Ta3Sb in Pm-3n
functional: Eliashberg theory (on r2SCAN's linear response, with PBEsol's spin-orbit correction)
Sommerfeld coefficient γ (r2SCAN, SOC-corrected where applicable): 3.13 mJ/(mol K²)
anisotropic Eliashberg Tc (r2SCAN, with any spin-orbit correction): 0.0 K
electron-phonon coupling constant λ: 0.33
superconducting critical temperature Tc from the isotropic Eliashberg equations: 0.0 K
electron–phonon coupling constant times mean square phonon energy (r2SCAN, including any spin–orbit correction): 87 meV²
logarithmic average phonon frequency ω_log in r2SCAN, including any spin-orbit correction: 14.5 meV
experiment: Sommerfeld coefficient = 4.28 mJ/(mol K²) (in a somewhat non-stoichiometric sample, from the heat capacity, on a sintered polycrystal), superconducting temperature = 0.72 K (A15)

C54-TiSi2, spin-orbit: if heavy
functional: r2SCAN with the coupling to phonons
Sommerfeld coefficient γ (r2SCAN, SOC-corrected where applicable): 3.26 mJ/(mol K²)
experiment: Sommerfeld coefficient = 3.36 mJ/(mol K²) (face-centred orthorhombic, single crystal, low-temperature heat capacity)

orthorhombic Pd4Si in #65
functional: r2SCAN with the coupling to phonons
Sommerfeld coefficient γ (r2SCAN, SOC-corrected where applicable): 4.92 mJ/(mol K²)
experiment: Pd4Si (amorphous): Sommerfeld coefficient = 1.55 ×10⁻⁴ k_B/K per atom (specific heat)

hexagonal TaSi2
functional: Eliashberg theory (on r2SCAN's linear response, with PBEsol's spin-orbit correction)
Sommerfeld coefficient γ (r2SCAN, SOC-corrected where applicable): 3.15 mJ/(mol K²)
anisotropic Eliashberg Tc (r2SCAN, with any spin-orbit correction): 0.5 K
electron-phonon coupling constant λ: 0.40
superconducting critical temperature Tc from the isotropic Eliashberg equations: 0.4 K
London magnetic penetration depth of the defect-free crystal (r2SCAN plus any SOC correction): 64 nm
r2SCAN superconducting coherence length in the clean limit, including any spin-orbit correction: 1100 nm
experiment: Sommerfeld coefficient = 3.21 mJ/(mol K²) (low-temperature specific heat), superconducting temperature = 0.353 K

hexagonal NbB2
functional: r2SCAN with the coupling to phonons
Sommerfeld coefficient γ (r2SCAN, SOC-corrected where applicable): 4.24 mJ/(mol K²)
experiment: Sommerfeld coefficient = 2.361 mJ/(mol K²)

MAX-phase Ti2GeC, spin-orbit: if heavy
functional: r2SCAN with the coupling to phonons
Sommerfeld coefficient γ (r2SCAN, SOC-corrected where applicable): 5.43 mJ/(mol K²)
experiment: Sommerfeld coefficient = 4.8 mJ/(mol K²) (MAX phase, low-temperature heat capacity)

MoB in P21/m, spin-orbit: if heavy
functional: r2SCAN with the coupling to phonons
Sommerfeld coefficient γ (r2SCAN, SOC-corrected where applicable): 5.03 mJ/(mol K²)
experiment: MoB (phase not stated): Sommerfeld coefficient = 2.32 mJ/(mol K²)

orthorhombic YB2C2 in #55, spin-orbit: if heavy
functional: r2SCAN with the coupling to phonons
Sommerfeld coefficient γ (r2SCAN, SOC-corrected where applicable): 2.90 mJ/(mol K²)
experiment: YB2C2 (P4/mbm): Sommerfeld coefficient = 3.15 mJ/(mol K²) (below 1.6 K, by heat capacity, on a textured polycrystal)